Calculated properties

orthorhombic WTa2Ge6 in C222, No. 21
functional: DFT-LDA
density of states within about 0.2 eV of the Fermi level: 0.285 states/eV per atom

orthorhombic ZrCdTlF7 in Cmcm, No. 63
functional: r²SCAN
electrons per atom (filled shells, Zr 4d): 1.5
band centre from the valence band top (filled shells, Zr 4d): -3.39 eV
electrons per atom (filled shells, F 2p): 5.6
band centre from the valence band top (filled shells, F 2p): -2.34 eV

monoclinic MgAgBaF6 in C2/m, No. 12
functional: r²SCAN
field gradient Vzz (Ag): -16.1 ×10²¹ V/m²
field gradient's asymmetry (Ag): 0.13
field gradient Vzz (Ba): -20.2 ×10²¹ V/m²
field gradient's asymmetry (Ba): 0.54
quadrupole coupling size (Ba): 115 MHz
highest NQR line (Ba): 60.4 MHz

hexagonal BN(0001)/trigonal HfS2(0001) interface
functional: r²SCAN+rVV10
work of separation: 0.323 J/m²
shortest distance across: 3.27 Å
interface dipole: -0.146 eV

Sr3PdIrO6 in C2/c, (110) surface, ending in Pd over O, from the bulk band edges
functional: r²SCAN
surface ionization energy: 3.91 eV

orthorhombic AlIr2MgLa2 in Ibam, No. 72
functional: r²SCAN
field gradient Vzz (La): 1.85 ×10²¹ V/m²
quadrupole coupling size (La): 9.22 MHz
highest NQR line (La): 1.97 MHz
field gradient Vzz (Mg): 0.24 ×10²¹ V/m²
field gradient's asymmetry (Mg): 0.30

CuRhSiS4 in Imma, (011) surface, ending in half a plane of Rh over Cu
functional: r²SCAN
surface energy: 0.98 J/m²

tetragonal RuNiZr2Sb2 in I-42d, No. 122
functional: r²SCAN
formation energy: -0.85 eV per atom

triclinic ScMg2Cl6 in P-1, No. 2
functional: r²SCAN+rVV10
electrons per atom (filled shells, Sc 3d): 1.6
band centre from the valence band top (filled shells, Sc 3d): -2.90 eV
electrons per atom (filled shells, Cl 3p): 5.6
band centre from the valence band top (filled shells, Cl 3p): -5.89 eV

Y3CrC3 in Cmcm
functional: r²SCAN
magnetisation: 0.060 T
spin polarisation at Fermi level: 22 %

monoclinic HgAg4Ge2S7 in Cc, No. 9, Co-for-Ge substitution, 4a site at (0.35, 0.33, 0.78)
functional: r²SCAN with HSE06 band edges
unpaired electrons (charge +1): 0.00
unpaired electrons (charge 0): 3
unpaired electrons (charge -1): 4
unpaired electrons (charge -2): 3

cubic Co10MnB3 in Fm-3m, No. 225, interstitial O
functional: r²SCAN
binding energy of one added O atom: 0.87 eV
volume that one added O atom takes up: 8.3 Å³
change of the cell's net moment with one O atom added: -0.27 μB

tetragonal Al2ZnTi3 in P4/mmm, No. 123
functional: PET-OMat-S (machine-learned potential)
elastic constant C44: 103.2 GPa
Poisson's ratio (Hill average): 0.279
longitudinal speed of sound in a polycrystal: 6.271 km/s
transverse speed of sound in a polycrystal: 3.470 km/s
elastic Debye temperature: 456.9 K

monoclinic Cu2RbCsBrCl3 in Cm, No. 8
functional: HSE
remark: without LO-TO splitting
highest zone-center phonon: 219 cm⁻¹

monoclinic FeLiP2O7 in P2_1, No. 4
functional: r²SCAN+U
largest atomic moment: 4.05 μB
magnetisation: 0.00 T
lead of parallel spins over the best other order: -13 meV per magnetic atom
measured: ordered moment = 4.6 μB (for Fe, at 1.5 K)

hexagonal YHBrI in P-6m2, No. 187, neutral vacancy on the I sublattice, 32 atoms per supercell
functional: r²SCAN+D3(BJ)
net spin moment of the cell: 1.002 μB
largest spin moment on one atom: 0.144 μB